FeIn2GaTe4 [C2] by r²SCAN+rVV10 -> hole mass in the heaviest direction 0.64 mₑ, holes' distance to the next band at their edge 0.57 eV, electrons' least distance to the next band, among the states near their edge 0.02 eV, holes' least distance to the next band, among the states near their edge 0.37 eV
CdHg3S4 [P-43m, #215] by Stillinger-Weber (force field) -> volume 25.1 Å³ per atom
Na2BaCdP2 [Pmc21, #26] by r²SCAN+rVV10 -> volume 24.7 Å³ per atom
BaAuF [P4/nmm] by PBE -> volume 25.2 Å³ per atom
LiZnGe [P-6m2, #187] by r2SCAN -> width of the hyperbolic range of photon energy 0.00 eV, chroma C* 4, lightness L* 76, redness a* 1, yellowness b* -3, least plasma energy over polarisations 2.58 eV
Gd2Pt2Zn [Cmmm] by r2SCAN -> bulk modulus 82 GPa
KNbB2O6 [Pmn21, #31] by r2SCAN -> volume 13.6 Å³ per atom
rock-salt yttrium monosulfide [Fm-3m, #225], -1.6% biaxial strain in the (001) plane by PET-OMAD-S (machine-learned potential) -> volume 19.7 Å³ per atom [experiment: unstrained YS (Fm-3m): volume = 20.65 Å³/atom (diffraction)]
Fe3GeTe [P-6m2] by r2SCAN -> largest atomic moment 2.82 μB, magnetisation 1.14 T, size of the spin polarisation at Fermi level 40 %, lead of parallel spins over the best other order 41 meV per magnetic atom
K3Si3B2O10Cl [I-4, #82] by HSE06 -> theoretical least direct gap 6.79 eV
ThMnCoGe2 [I-4m2] by r2SCAN -> net moment 0.94 μB per atom
LuAgTe2 [P-421m] by r²SCAN+rVV10 -> energy of formation -0.99 eV per atom
Mg3ZnO4 [C2/m], -2.4% biaxial strain in the (001) plane by rigid-ion Morse (force field) -> energy relative to the unstrained cell 12.56 meV/atom, mean in-plane stress, positive in tension -9.323 GPa
W3Re2 [R-3m, #166] by r2SCAN -> energy of formation 0.05 eV per atom
AlTeBr3Cl4 [P3, #143] by r²SCAN+D4 -> quadrupole resonance frequency of ⁷⁹Br 255.3 MHz
RaFe2AsP [I4mm, #107] by r2SCAN -> net moment 0.00 μB per atom
U7Si2P [Cm, #8] by r2SCAN -> density 14.23 g/cm³, energy above competing phases 114 meV/atom, cohesive energy 5.46 eV/atom, states at Fermi level 1.07 per eV per atom
HfSnS3Se [P3m1, #156] by r²SCAN+D3(BJ) -> density 5.582 g/cm³, mean distance to the nearest neighbour 2.578 Å, lattice constant a 3.679 Å, lattice constant c 11.99 Å, mean distance from the Hf site to its 6 nearest neighbours 2.548 Å
YLuP2O8 [I-4m2] by PBE -> energy of formation -2.95 eV per atom
CeB2S [P4/mmm, #123] by PBE -> net moment 0.24 μB per atom
Cu2FeGaS4 [I-4, #82] by r²SCAN+rVV10 -> mean electron mass 2.68 electron masses
AuInS2 [R-3m, #166] by r²SCAN+rVV10 -> energy above competing phases -5 meV/atom
LiSrBr3 [R3c, #161] by r²SCAN, of the electrons alone, at long wavelengths -> refractive index 1.731, birefringence 0.010
Ca2Pd [Pnma], wavelength: 300, thickness: 10 by r2SCAN -> least plasma energy over polarisations 2.83 eV, ratio of the second-greatest to the greatest of the three principal plasma energies 0.97, reflectance at 300 nm 31 %, plasmonic quality −ε1/ε2 at 300 nm 0.13, lightness L* 82, redness a* -2
rock-salt zinc oxide [Fm-3m, #225] by r2SCAN -> hole mass (harmonic mean over directions) 0.779 m_e [experiment: ZnO (wurtzite, P63mc): hole mass = 0.59 m_e (single value)]
indium phosphide [P4/nmm, #129], 2D sheet, 4 layers by LDA (VWN) (remark: doubtful: it includes the strain energy of another functional's geometry) -> cleavage energy 0.65 J/m²
lithium yttrium bromide [C2/m, #12] by r²SCAN+rVV10 -> density 3.84 g/cm³, energy above competing phases 5 meV/atom, cohesive energy 3.70 eV/atom
wurtzite aluminum antimonide, +2.4% biaxial strain in the (11-20) plane, other dimensions held by PBE (remark: doubtful) -> static permittivity 14.0 [experiment: unstrained AlSb (cubic, F-43m): static permittivity = 11.21]
GeSiTe2 [P21/m] by the learned potential PET-MAD, at its own relaxed structure and not DFT's -> volume in a learned potential, at its own relaxed structure 28.88 Å³ per atom, formation energy in a learned potential, at its own relaxed structures 0.128 eV per atom, energy above rivals in a learned potential, at its own relaxed structures 223 meV per atom
CsRb2Ag3Bi2 [R3m] by r2SCAN -> net moment 0.00 μB per atom
α-quartz SiO2 [P3221] by AFQMC on cohesion (with the RPA's size correction) -> cohesive energy by AFQMC 6.47 eV per atom, share of the cohesive energy that comes from correlation 29 % [experiment: cohesive energy = 446 kcal/mol (quartz, 298 K)]
InO [Fm-3m] by r2SCAN -> density 6.74 g/cm³, cohesive energy 3.99 eV/atom